Computed values

compound, symmetry, expt., theory, result
B33 HfPt, Cmcm, -, r2SCAN, total e–ph coupling constant 0.28; percentage of the electron-phonon coupling constant λ from the three lowest branches 48 %; critical temperature for superconductivity 0.00 K; Tc^aniso 0.00 K; phonon-enhanced Sommerfeld coefficient 2.4 mJ/(K² mol of formula units); N_↑(EF) + N_↓(EF) 0.39 per eV per atom
rock-salt hafnium(III) nitride, Fm3̄m, superconducting temperature 8.83 K (B1), r2SCAN, total e–ph coupling constant 0.96; percentage of the electron-phonon coupling constant λ from the three lowest branches 72 %; critical temperature for superconductivity 13 K; Tc^aniso 14 K; McMillan superconducting critical temperature 14 K; Tc^AD 15 K
tetragonal Mo₅B₂P, I4/mcm, -, r2SCAN, total e–ph coupling constant 1.06; percentage of the electron-phonon coupling constant λ from the three lowest branches 25 %; critical temperature for superconductivity 14 K; Tc^aniso 14 K; McMillan superconducting critical temperature 14 K; Tc^AD 15 K
La7Ni3, P63mc, "superconducting temperature 2.3 K (by magnetisation, on a polycrystal)", r2SCAN, total e–ph coupling constant 1.17; percentage of the electron-phonon coupling constant λ from the three lowest branches 18 %; critical temperature for superconductivity 5.6 K; Tc^aniso 5.6 K; McMillan superconducting critical temperature 5.5 K; Tc^AD 5.9 K
Pd2Sn, Pnma, superconducting temperature 0.41 K (C37), r2SCAN, total e–ph coupling constant 0.37; percentage of the electron-phonon coupling constant λ from the three lowest branches 31 %; critical temperature for superconductivity 0.00 K; Tc^aniso 0.00 K; phonon-enhanced Sommerfeld coefficient 3.5 mJ/(K² mol of formula units); N_↑(EF) + N_↓(EF) 0.36 per eV per atom
GdNiIn, P-62m, -, PBEsol, λep (minority spin) 0.47; minority-spin transport electron-phonon coupling constant 0.49
LaPtGe2, Cmcm, -, PBEsol with spin–orbit coupling, total e–ph coupling constant 0.51; percentage of the electron-phonon coupling constant λ from the three lowest branches 39 %; critical temperature for superconductivity 0.85 K; Tc^aniso 0.96 K; McMillan superconducting critical temperature 0.96 K; Tc^AD 0.98 K
hexagonal Sc₃Sb₂Te, P6₃/mmc, -, PBEsol with spin–orbit coupling, total e–ph coupling constant 0.15; percentage of the electron-phonon coupling constant λ from the three lowest branches 10 %; critical temperature for superconductivity 0.00 K; Tc^aniso 0.00 K; phonon-enhanced Sommerfeld coefficient 5.7 mJ/(K² mol of formula units); N_↑(EF) + N_↓(EF) 0.35 per eV per atom
hexagonal YPtIn, P6̄2m, -, r2SCAN, total e–ph coupling constant 0.66; percentage of the electron-phonon coupling constant λ from the three lowest branches 21 %; critical temperature for superconductivity 2.7 K; Tc^aniso 3.0 K; McMillan superconducting critical temperature 3.0 K; Tc^AD 3.1 K
hexagonal MnCu₄In, P6₃mc, -, PBEsol, λep (minority spin) 0.089; minority-spin transport electron-phonon coupling constant 0.094
Cu6ZnGa, P-6m2, -, r2SCAN, total e–ph coupling constant 0.24; percentage of the electron-phonon coupling constant λ from the three lowest branches 24 %; critical temperature for superconductivity 0.00 K; Tc^aniso 0.00 K; phonon-enhanced Sommerfeld coefficient 6.4 mJ/(K² mol of formula units); N_↑(EF) + N_↓(EF) 0.27 per eV per atom
hexagonal Sc₅Ge₃S, P6₃/mcm, -, r2SCAN, total e–ph coupling constant 0.25; percentage of the electron-phonon coupling constant λ from the three lowest branches 8 %; critical temperature for superconductivity 0.00 K; Tc^aniso 0.00 K; phonon-enhanced Sommerfeld coefficient 16 mJ/(K² mol of formula units); N_↑(EF) + N_↓(EF) 0.60 per eV per atom
orthorhombic BaAuAl₂, Cmcm, -, r2SCAN, total e–ph coupling constant 0.40; percentage of the electron-phonon coupling constant λ from the three lowest branches 17 %; critical temperature for superconductivity 0.26 K; Tc^aniso 0.31 K; McMillan superconducting critical temperature 0.31 K; Tc^AD 0.32 K
ZrMoP, P-62m, -, r2SCAN, total e–ph coupling constant 0.28; percentage of the electron-phonon coupling constant λ from the three lowest branches 14 %; critical temperature for superconductivity 0.00 K; Tc^aniso 0.00 K; phonon-enhanced Sommerfeld coefficient 3.5 mJ/(K² mol of formula units); N_↑(EF) + N_↓(EF) 0.38 per eV per atom